RbScMnCl6 (P312); r2SCAN+rVV10 (remark: doubtful); electron effective mass: 4.03 electron masses
Sr3La4O9 (Cc), holes; HSE06 with spin–orbit coupling; Seebeck coefficient at 300 K (doping 1e+18 per cm³): 706 μV/K; Seebeck coefficient at 300 K (doping 1e+19 per cm³): 508 μV/K; Seebeck coefficient at 300 K (doping 1e+20 per cm³): 310 μV/K; Seebeck coefficient at 300 K (doping 1e+21 per cm³): 115 μV/K
tetragonal perovskite SrRuO₃ (I4/mcm), (001) slab, terminated by RuO₂ over SrO; DFT (r2SCAN); work function: 5.14 eV; vs expt.: SrRuO3 (perovskite, Pnma): work function 5.2 eV
Y₂O₃ (110)/Te (101̄0) interface; r2SCAN+rVV10; work of separation: 0.492 J/m²; shortest distance across: 2.10 Å; interface dipole: -1.27 eV
Rh3AuAl4 (P4/mmm); DFT (r2SCAN); resistivity times mean free path along worst axis: 16.6 ×10⁻¹⁶ Ω m²
MoV₂S₆ (R3̄); PBEsol+DMFT; largest lasting moment of a d shell in the paramagnet: 0.350 μB; largest instantaneous moment of a d shell: 1.847 μB; mass enhancement of the quasiparticles: 1.308
GeNbSbO₆ (P3); r2SCAN+rVV10; shear modulus: 43 GPa; Young's modulus: 106 GPa
La6Pd2N (P21/c); DFT (r2SCAN); states at the Fermi level per eV per atom of its element (La 5d): 1.00; states at the Fermi level per eV per atom of its element (La 4f): 0.089; states at the Fermi level per eV per atom of its element (Pd 4d): 0.14; states at the Fermi level per eV per atom of its element (N 2p): 0.094
La₂TcO₆ (P2₁/c); hybrid DFT (HSE06); sizes of the largest moments within atomic spheres (Tc): 0.51 μB
KSbTe₂ (R3m); rMGGAC; hole mass (harmonic mean over directions): 0.771 m_e
Pd₃In₂Sn₃ (R3̄m), at 5 GPa; MS-PBEl; density of states within about 0.2 eV of the Fermi level: 0.347 states/eV per atom
Pd₅Pt₄Ge₄ (I4/m); DFT (r2SCAN); plasma frequency: 3.86 eV; rms Fermi velocity: 5.92 ×10⁵ m/s; resistivity times mean free path: 21.2 ×10⁻¹⁶ Ω m²; lowest plasma frequency: 3.21 eV; highest plasma frequency: 4.91 eV; resistivity times mean free path along best axis: 14.0 ×10⁻¹⁶ Ω m²
CaAuBi (P6₃mc), +3% biaxial strain in the (0001) plane; optB86b-vdW; volume: 27.0 Å³ per atom; vs expt.: unstrained CaAuBi (F-43m): volume 26.80 Å³/atom (diffraction)
L12 Ni₃Ge, Si_Ni defect, 1 in 24; hybrid DFT (HSE06); density of states within about 0.4 eV of the Fermi level: 0.337 states/eV per atom
RaBiO2(BO3) (P-62c); DFT (r2SCAN); volume: 14.8 Å³ per atom
YIrSn₂ (Cmcm); DFT (r2SCAN); states at the Fermi level per eV per atom of its element (Y 4d): 0.49; states at the Fermi level per eV per atom of its element (Ir 5d): 0.48; states at the Fermi level per eV per atom of its element (Sn 5s): 0.099; states at the Fermi level per eV per atom of its element (Sn 5p): 0.20
TaCuZn2 (P4mm); DFT (r2SCAN); mean Bader charge (Ta): 0.66 e; mean Bader charge (Cu): -0.46 e; mean Bader charge (Zn): -0.10 e
BeCN2 (I-4m2), Si on N's site; r2SCAN with HSE06 band edges; unpaired electrons (charge +3): 0.00; unpaired electrons (charge +2): 1; unpaired electrons (charge +1): 0.00; unpaired electrons (charge -1): 0.00
CaIr₂P₂ (P3₂21), V_Ir defect, site 3b at 0.49 0 1/6, in the growth that favours it most; r2SCAN with HSE06 band edges; formation energy with Fermi level at valence band top (charge -1): 1.84 eV
Y₂Au₄Ga₅ (Fmmm); DFT (r2SCAN); field gradient Vzz (Y): 6.44 ×10²¹ V/m²; field gradient's asymmetry (Y): 0.17
ScIr₂PdB (P4/mmm); DFT (r2SCAN); colour CIELAB (L*): 79; colour CIELAB (a*): -1; colour CIELAB (b*): 6; colour CIELAB (C*): 6
Cu3Zn3Te2O12 (I213); r2SCAN shifted to the HSE06 gap; onset of direct absorption at 10 per μm: 3.64 eV; direct absorption at 589 nm: 0.00 per μm; efficiency of an ideal solar cell 0.5 μm thick by direct absorption: 3.1 %
CaI₂/ZrNBr heterobilayer; r2SCAN+rVV10 with HSE06 band edges; electron barrier from the lower sheet into the upper: 2.00 eV
MgYScPd₂ (I4̄m2); DFT (r2SCAN); formation energy: -0.66 eV per atom